formula  symmetry  system  method  remark  result  lab value
NaLaIn2Cl6  R3  -  r²SCAN  -  lowest ω_opt(Γ) (< 0 if imaginary) 30.84 cm-1; average electronic part of the relative permittivity 3.259; directionally averaged long-wavelength refractive index 1.805; linear birefringence (e-ray index minus o-ray index) -0.013  -
La3CuO  Cmcm  -  r²SCAN  -  atomization energy per atom 4.95 eV/atom; density 6.77 g/cm3  -
V5W2Cr2  P-1  -  r²SCAN  -  logarithmic volume derivative of the magnetic moment 6.20; hydrostatic bulk modulus 168 GPa  -
Mg4Rh3Au  R-3m  -  r²SCAN  -  B_0 122 GPa  -
CsTaN2  I-42d  face: (1 0 0)  r2SCAN+rVV10  -  minimum surface energy among terminations of the (100) plane 1.18 J m-2  -
CsMgH3  R-3m  -  r2SCAN shifted to the HSE06 gap  -  refractive index n (λ → ∞) 1.81; optical dielectric constant 3.29; 589 nm refractive index 1.86; zero-frequency electronic birefringence Δn(0) 0.003; 589 nm birefringence 0.003; Abbe number V_d 24  -
LaCu4P3  P4/nmm  -  r²SCAN  -  V_zz(La) -0.23 ×10²¹ V/m²; η_Q(La) 0.00; La NQCC (absolute value) 1.17 MHz; highest nuclear quadrupole resonance frequency of lanthanum 0.251 MHz; V_zz(Cu) -1.14 ×10²¹ V/m²; η_Q(Cu) 0.88  -
BaMo2(P2O7)2  C2/c  evaluated at temperature T = 300 K  r2SCAN+U  -  a-axis lattice thermal conductivity 1.7 W/m-K; lattice thermal conductivity along the b axis 1.0 W/m-K; κ_ph ∥ c 1.6 W/m-K  -
R-3c Al2O3(01-12) on P42/mnm MoO2(001)  -  -  r2SCAN+rVV10  this method missed its lab check  out-of-plane electronic dielectric constant of the film 3.11  -
lithium metatitanate  Immm  -  r2SCAN+U, harmonic  -  r2SCAN+U frequency of the lowest zone-center optical mode (imaginary reported as negative) -142 cm-1; highest Γ-point phonon frequency without LO-TO splitting (r2SCAN+U) 633 cm-1; r2SCAN+U frequency of the lowest cell-doubling zone-boundary phonon (imaginary modes listed as negative) -135 cm-1; imaginary soft-mode frequency from r2SCAN with a Hubbard U correction (most negative value, 0 if none) -142 cm-1; maximum phonon frequency ω_max calculated with r²SCAN+U 838 cm-1  -
wurtzite lithium chloride  -  -  r²SCAN  -  B_0 26 GPa  LiCl (rocksalt, Fm-3m): bulk modulus 29.8 GPa (293 K)
LaPtGa2  Cmcm  -  r²SCAN  -  second-order elastic constant C44 47.2 GPa; second-order elastic constant C55 17.1 GPa; second-order elastic constant C66 43.9 GPa  -
C11H12O6  P-1  -  r2SCAN+rVV10  -  ⟨q_Bader⟩(C) 0.48 e; ⟨q_Bader⟩(H) 0.17 e; ⟨q_Bader⟩(O) -1.21 e  -
Y2CrZnAs2O2  P-4m2  -  r²SCAN  -  degree of spin polarization of the current 100 %  -
Rb2NpPuS4  P2/m  -  r2SCAN+rVV10  -  occupation n_4p per Rb atom 6.0; DOS-weighted average of E − E_VBM over occupied Rb 4p states -11.97 eV; occupation n_6d per Np atom 1.9; occupation n_5f per Np atom 4.2; DOS-weighted average of E − E_VBM over occupied Np 5f states -0.74 eV; occupation n_6d per Pu atom 2.0  -
CrRu  P63/mmc  -  r²SCAN  -  mean atomic volume 12.6 A^3/atom  -
Sc2CoIr  P4/mmm  -  r²SCAN  -  magnetization M 0.07 μB/atom  -
LiBeAs  P4/nmm  n-type conduction  r2SCAN + SOC  -  highest power factor normalised by the relaxation time at room temperature with a Seebeck coefficient of magnitude no less than 100 microvolts per K 4.4 ×10¹⁰ W/(m K² s)  -
K2SrP4O12  I-4  Li on Sr's site  r2SCAN with HSE06 band edges  further charges may be stable  E_ZPL (electron capture, initial charge 0) 5.49 eV; relaxation energy E_rel (electron capture, initial charge 0) 1.54 eV; mean phonon energy ħω for electron capture at q = 0 94 meV; lower limit on the Huang–Rhys factor for electron capture by a center of charge 0 16.3; classical barrier for nonradiative electron capture in the 0 charge state 2.55 eV; emission maximum assuming radiative electron capture by a center of charge 0 3.96 eV  -
PbMnWO6  P312  in the BaMnWO6 lattice  r²SCAN  -  isotropic shear modulus μ (Hill approximation) 36.84 GPa; polycrystalline Young's modulus (Hill) 95.56 GPa; elastic modulus C11 193.0 GPa; elastic modulus C12 82.02 GPa; elastic modulus C13 32.52 GPa; elastic modulus C33 93.01 GPa  -
LaIr  Pnma  -  r²SCAN  -  closest Ir–Ir contact distance 2.82 angstrom; La–Ir nearest-neighbor distance 2.97 angstrom  -
Ti2V3C5  C2/m  -  r2SCAN with the coupling to phonons  -  linear specific heat coefficient at the r2SCAN level 18.50 mJ/(mol K²)  -
BaGdCuO2(BO3)  P4bm  -  r²SCAN  -  B_0 119 GPa  -
ZnIn2Te4  I-4  on the lattice of CdIn2Te4  DD-r2SCANH  -  calculated bandgap energy 1.87 eV  unstrained ZnIn2Te4 (I-4): band gap 1.4 eV (roughly, a direct gap, at an unstated temperature, by optical absorption)